We ran r²SCAN on LaSrON [Pmma, orthorhombic] and found that its closest La–N contact distance is 2.31 angstrom, its closest La–O contact distance is 2.49 angstrom and its closest Sr–O contact distance is 2.51 angstrom.
When As on C's site next to O on C's site in C [Fd-3m] is calculated with HSE (remark: shallow levels aren't counted), the highest stable charge state is 2 e.
When Nb₃ZrLaSr₃O₁₂ [C2/c, monoclinic] (double counting: following, bands: pbesol, kelvin: 600) is calculated with PBEsol+DMFT at 600 K, the magnetic-ion contribution to the states at the poorer edge of the DMFT gap (0 if there is no gap or a wide band sets it) is 0.00 %.
When BSO₄F [R3, rhombohedral] is calculated with HSE, the calculated minimum direct energy gap is 9.13 eV.
When InLi₃Br₆ [C2/c, monoclinic] is calculated with r2SCAN+rVV10, the V_zz(In) is 3.62 ×10²¹ V/m², the electric field gradient asymmetry η at the indium nucleus is 0.18, the In NQCC (absolute value) is 67.6 MHz and the highest nuclear quadrupole resonance frequency of indium is 11.2 MHz.
When cubic CeO₂ (biaxial ε_∥ = -3%, (110) plane) is calculated with r²SCAN, the lowest zone-center optical phonon frequency (negative if imaginary) is 273.8 cm^-1, the mean high-frequency relative permittivity is 6.800 and the directionally averaged long-wavelength refractive index is 2.608. Measurements on unstrained CeO2 (Fm-3m) find an electronic permittivity of 5.31 (single crystal, transmissivity and reflectivity). Measurements on unstrained CeO2 (cubic, Fm-3m) find a refractive index of 2.2 (at 5000 nm).
When Pd₆NbCa [P4/mmm, tetragonal] is calculated with r²SCAN, the reflectivity for light of wavelength 450 nm is 54 %, the reflectivity for light of wavelength 550 nm is 60 %, the reflectivity for light of wavelength 633 nm is 63 % and the reflectivity for light of wavelength 650 nm is 63 %.
We ran r²SCAN on Y4Mg3Ir2 [P2/m] and found that its interband contribution to ε_2 at 0.5 eV is 75, its interband contribution to ε_2 at 0.75 eV is 52, its interband contribution to ε_2 at 1 eV is 30, its interband contribution to ε_2 at 1.25 eV is 23, its interband contribution to ε_2 at 1.5 eV is 20 and its interband contribution to ε_2 at 2 eV is 17.
We ran r²SCAN on TiCr₃Na₃Se₈ [R3̄m, rhombohedral] and found that its depth of the opposite-spin VBM below the overall VBM is 0.07 eV and its CBM offset between the two spin channels is 0.15 eV.
We ran GGA-PBEsol on WV [Cmmm, orthorhombic] and found that its bulk modulus is 259 GPa.
We ran r2SCAN+D3(BJ) on BiSbAs₂ [R3m, rhombohedral] ([11̄00] axis strained uniaxially by +1%) and found that its lowest zone-center optical phonon frequency (negative if imaginary) is 45.43 cm^-1.
When F4̄3m AlP(110) deposited on Pm3̄m SrTiO₃(110) is calculated with r2SCAN+rVV10, the ideal work of separation (W_sep) is 1.73 J/m^2, the minimum interfacial distance is 1.83 angstrom and the interfacial dipole is 2.09 eV.
We ran r²SCAN on GeSe [R3m, rhombohedral] (remark: without LO-TO splitting) and found that its highest Γ-point phonon frequency is 193 cm^-1. In experiments on GeSe (gamma, hexagonal layered, P63mc), the highest zone-centre phonon is 269 cm⁻¹ (Raman spectroscopy).
We ran HSE on KFeNO₇P [P1̄, triclinic] and found that its calculated energy gap is 3.95 eV.
When a-Si₀.₃₁As₀.₁₉Te₀.₁₃Se₀.₃₇ is calculated with r2SCAN+rVV10 (remark: a learned potential made the glass; this method failed its lab check; its conductivities tend to be low), the thermal conductivity at 100 K from Allen-Feldman theory is 0.125 W/m-K, the thermal conductivity at 150 K from Allen-Feldman theory is 0.136 W/m-K, the thermal conductivity at 200 K from Allen-Feldman theory is 0.143 W/m-K, the thermal conductivity at 250 K from Allen-Feldman theory is 0.146 W/m-K, the thermal conductivity at 400 K from Allen-Feldman theory is 0.151 W/m-K and the thermal conductivity at 500 K from Allen-Feldman theory is 0.153 W/m-K.
When Al₂MgGeN₄ [I4̄2m, tetragonal] is calculated with full matrix elements in PBEsol, on HSE06's bands, the mobility of electrons from a full-matrix-element calculation is 490 cm²/Vs.